Calculated properties

V₂Ti₃O₉ (space group C2/c, monoclinic); r2SCAN+U; F_vib(50 K): 72 meV atom⁻¹; F_vib(100 K): 71 meV atom⁻¹; F_vib(200 K): 65 meV atom⁻¹; F_vib(298 K): 52 meV atom⁻¹; F_vib(600 K): -22 meV atom⁻¹; F_vib(1000 K): -175 meV atom⁻¹
Zn₅TeSe₄(101) surface (space group I4̄m2, tetragonal); r2SCAN+rVV10; E_surf: 0.59 J/m^2
Pt2Ag3 (space group Pm); r2SCAN; calculated band gap with SOC: 0.00 eV
AlGa₃Hf₂ (space group Cmmm, orthorhombic); r2SCAN; theoretical density: 9.55 g cm⁻³; E_hull (compound itself excluded from the hull): 26 meV atom⁻¹; atomisation energy per atom: 4.65 eV/atom; DOS(EF): 0.29 per eV per atom
Ba2CaCu2ZnO6 (space group P4/mmm); r2SCAN; separation of the two highest valence bands in the VBM spin channel: 0.00 eV
UO2(OH)2 (space group Cmce), at 300 K; r2SCAN+rVV10; cutoff frequency for 50% of the phonon heat transport: 54 cm-1
PbCO2Cl (space group C2/m), +2% biaxial strain in the (010) plane, other dimensions held; r2SCAN; ΔE vs. the undeformed cell: 2.890 meV atom⁻¹; half-trace of the in-plane stress tensor (compression negative): 1.234 GPa
LiAgI2 (space group P3m1); r2SCAN+rVV10; electron DOS mass mde: 0.26 m_e; effective density of states in the conduction band at 300 K: 3.4e+18 per cm³; energy of the next conduction band above the lowest one: 1.89 eV; hole effective mass mp*: 1.2 m_e; hole DOS mass mdh: 2.4 m_e; valence-band effective DOS at 300 K: 9.1e+19 per cm³
PtPd₉Nb₂ (space group P4/mmm, tetragonal); r2SCAN; nearest-neighbour Nb–Pd distance: 2.66 angstrom; minimum Pd–Pd interatomic distance: 2.75 angstrom; nearest-neighbour Pd–Pt distance: 2.78 angstrom
C₃H₈Cl₅N₂NaO₂Os(100) surface (space group P1̄, triclinic), top layer H, then H, C (out of CHN), N (out of HNClO), Cl, C, HClO (out of HNClO), H, HN (out of CHN), C, NaOs and H, from the bulk band edges; HSE06; surface ionization potential: 6.10 eV
hexagonal germanium oxide, vacancy–hafnium complex (V_O–Hf_Ge); HSE06; total spin moment for q = +2: 0 μB; total spin moment for q = 0: 0 μB
IrTaSe₄ (space group Pmn2₁, orthorhombic); r2SCAN+rVV10; rigidity modulus: 23.1 GPa; E-modulus: 59.2 GPa; Poisson's coefficient ν: 0.28; theoretical density: 8.70 g cm⁻³; bulk modulus under hydrostatic loading: 34.4 GPa; universal elastic anisotropy (AU): 8.3
FeScGe₃ (space group Pbcm, orthorhombic); r2SCAN; average Bader volume per Sc atom: 11.3 Å^3; average Bader volume per Fe atom: 12.2 Å^3; average Bader volume per Ge atom: 20.2 Å^3
LaRuPF (space group P4/nmm); r2SCAN; log-log slope of magnetic moment versus volume: 2.04; bulk modulus under hydrostatic loading: 128 GPa
Ba(OH)I·4H₂O (space group P1̄, triclinic); r2SCAN+rVV10; mean atomic volume: 11.9 Å3/atom [measured: volume = 12.29 Å³/atom (diffraction)]
C₁₆H₁₆CuN₂O₅ (space group P1̄, triclinic); r2SCAN+rVV10; calculated min. direct gap: 1.88 eV